Simulation summary

Formula, Space group, Functional, Result, lab value
thorium dodecaboride, Fm-3m, r2SCAN, shear modulus μ 221 GPa; modulus of elasticity 504 GPa, -
Ag2 Al4 Ba3, C2/m, r2SCAN, shear modulus μ 16.5 GPa; modulus of elasticity 43.0 GPa; Poisson ratio (ν) 0.30; mass per unit volume 4.52 g cm⁻³; inverse volume compressibility 35.9 GPa; A^U 2.7, -
Cr1 La2 S6 V1, P21/c, r2SCAN, shear modulus μ 38.6 GPa; modulus of elasticity 101 GPa; Poisson ratio (ν) 0.31; mass per unit volume 4.60 g cm⁻³; inverse volume compressibility 85.5 GPa; A^U 0.52, -
Mn1 P2 W1, P63/mmc, r2SCAN, shear modulus μ 120 GPa; modulus of elasticity 284 GPa; Poisson ratio (ν) 0.18; mass per unit volume 8.94 g cm⁻³; inverse volume compressibility 146 GPa; A^U 0.57, -
Au1 Cu1 Ti1 Zr1, P4mm, r2SCAN, shear modulus μ 58.8 GPa; modulus of elasticity 154 GPa; Poisson ratio (ν) 0.31; mass per unit volume 9.72 g cm⁻³; inverse volume compressibility 133 GPa; A^U 0.58, -
As3 O9 V1, Cc, r²SCAN+U, shear modulus μ 34.1 GPa; modulus of elasticity 83.4 GPa; Poisson ratio (ν) 0.22; mass per unit volume 3.91 g cm⁻³; inverse volume compressibility 47.7 GPa; A^U 0.45, -
Mg3Au, P-3c1, r2SCAN, shear modulus μ 34.1 GPa; modulus of elasticity 86.8 GPa; Poisson ratio (ν) 0.27; mass per unit volume 5.63 g cm⁻³; inverse volume compressibility 64.2 GPa; A^U 0.12, -
Ge4 Se1 Te3, R3m, r²SCAN+rVV10, shear modulus μ 27 GPa; modulus of elasticity 65 GPa, -
beta-Y2NCl3, -, r2SCAN, shear modulus μ 19.3 GPa; modulus of elasticity 46.9 GPa; Poisson ratio (ν) 0.21; mass per unit volume 3.59 g cm⁻³; inverse volume compressibility 19.0 GPa; A^U 2.9, -
LaZrTiIr2, I-4m2, r2SCAN, shear modulus μ 30.7 GPa; modulus of elasticity 85.7 GPa; Poisson ratio (ν) 0.40; mass per unit volume 10.2 g cm⁻³; inverse volume compressibility 136 GPa; A^U 0.43, -
KAuGa, Pnma, r2SCAN, shear modulus μ 11 GPa; modulus of elasticity 31 GPa, -
L12 PtAu3, -, r2SCAN, shear modulus μ 21 GPa; modulus of elasticity 61 GPa, -
As2 Ni4 Tm1, P42/mnm, r2SCAN, shear modulus μ 69.2 GPa; modulus of elasticity 182 GPa; Poisson ratio (ν) 0.32; mass per unit volume 9.65 g cm⁻³; inverse volume compressibility 165 GPa; A^U 0.21, -
In2SbAs, P-4m2, r²SCAN+rVV10, shear modulus μ 24.8 GPa; modulus of elasticity 64.2 GPa; Poisson ratio (ν) 0.29; mass per unit volume 5.65 g cm⁻³; inverse volume compressibility 52.0 GPa; A^U 0.60, -
Ca8 Fe1 Ge1, P4/nmm, r2SCAN, shear modulus μ 14 GPa; modulus of elasticity 33 GPa, -
BaCaMg2Ni, P4/mmm, r2SCAN, shear modulus μ 18.3 GPa; modulus of elasticity 45.7 GPa; Poisson ratio (ν) 0.25; mass per unit volume 3.27 g cm⁻³; inverse volume compressibility 30.5 GPa; A^U 0.41, -
Bi1 La1 Se1, I4/mmm, r²SCAN+rVV10, shear modulus μ 39.5 GPa; modulus of elasticity 98.5 GPa; Poisson ratio (ν) 0.25; mass per unit volume 8.05 g cm⁻³; inverse volume compressibility 63.7 GPa; A^U 0.68, -
kutnahorite (CaMn(CO3)2), -, r²SCAN+U, shear modulus μ 38.7 GPa; modulus of elasticity 102 GPa; Poisson ratio (ν) 0.32; mass per unit volume 3.18 g cm⁻³; inverse volume compressibility 91.4 GPa; A^U 1.5, "density 3.12 g/cm³ (kutnahorite, dolomite type, specific gravity)"
Ga2 W1 Zr6, P-62m, r2SCAN, shear modulus μ 41.1 GPa; modulus of elasticity 110 GPa; Poisson ratio (ν) 0.34; mass per unit volume 7.69 g cm⁻³; inverse volume compressibility 110 GPa; A^U 2.3, -
C4H2KN5O6, P21/c, r²SCAN+rVV10, shear modulus μ 9.5 GPa; modulus of elasticity 25.0 GPa; Poisson ratio (ν) 0.31; mass per unit volume 2.11 g cm⁻³; inverse volume compressibility 18.8 GPa; A^U 3.0, -
Bi1 Sb3 Te6, R-3m, r²SCAN+rVV10, shear modulus μ 19.7 GPa; modulus of elasticity 48.6 GPa; Poisson ratio (ν) 0.23; mass per unit volume 6.66 g cm⁻³; inverse volume compressibility 28.2 GPa; A^U 1.7, "Bi1 Sb3 Te6 (alloy, R-3m): shear modulus 20 GPa (ultrasonic pulse-echo); Bi0.5Sb1.5Te3 (alloy, R-3m): Young's modulus 51 GPa (polycrystal, melt spun, plasma activated sintered, pulse-echo), Poisson's ratio 0.36 (polycrystal, zone melted, normal to growth direction), bulk modulus 43.7 GPa (initial sample before powdering, 4 mass% excess Te, ultrasonic)"
Ca5 Ga6 O14, Cmc21, r2SCAN, shear modulus μ 41.2 GPa; modulus of elasticity 109 GPa; Poisson ratio (ν) 0.33; mass per unit volume 4.13 g cm⁻³; inverse volume compressibility 106 GPa; A^U 0.64, -
platinum digermanide, Pnnm, r²SCAN+rVV10, shear modulus μ 63 GPa; modulus of elasticity 163 GPa, -
BeAl2SiN4, Pc, r2SCAN, shear modulus μ 151 GPa; modulus of elasticity 370 GPa, -
Co3 O6 Sr1, C2/m, r²SCAN+U, shear modulus μ 64.6 GPa; modulus of elasticity 165 GPa; Poisson ratio (ν) 0.28; mass per unit volume 5.03 g cm⁻³; inverse volume compressibility 118 GPa; A^U 2.0, -
As1 Pr1 S1, Pnma, r2SCAN, shear modulus μ 51.7 GPa; modulus of elasticity 128 GPa; Poisson ratio (ν) 0.24; mass per unit volume 5.89 g cm⁻³; inverse volume compressibility 80.2 GPa; A^U 0.37, -
Ir1 Sc1 Si2, Pnma, r2SCAN, shear modulus μ 102 GPa; modulus of elasticity 253 GPa; Poisson ratio (ν) 0.24; mass per unit volume 8.00 g cm⁻³; inverse volume compressibility 160 GPa; A^U 0.23, -
LiSr2Mg2ScN4, P21/c, r2SCAN, shear modulus μ 60 GPa; modulus of elasticity 147 GPa, -
Y2Ir3CuAl4, P-4m2, r2SCAN, shear modulus μ 28.8 GPa; modulus of elasticity 80.8 GPa; Poisson ratio (ν) 0.40; mass per unit volume 8.72 g cm⁻³; inverse volume compressibility 135 GPa; A^U 1.0, -
Cu8 Hg4 Se8 Si3 Tc1 Te8, C2, r²SCAN+rVV10, shear modulus μ 23 GPa; modulus of elasticity 61 GPa, -
Bi2 Ca1 Te4, R-3m, r²SCAN+rVV10, shear modulus μ 18.6 GPa; modulus of elasticity 46.6 GPa; Poisson ratio (ν) 0.25; mass per unit volume 6.67 g cm⁻³; inverse volume compressibility 29.8 GPa; A^U 1.3, -
Al1 Au3 Ca4, Pmm2, r2SCAN, shear modulus μ 18.2 GPa; modulus of elasticity 48.4 GPa; Poisson ratio (ν) 0.33; mass per unit volume 6.24 g cm⁻³; inverse volume compressibility 45.5 GPa; A^U 0.69, -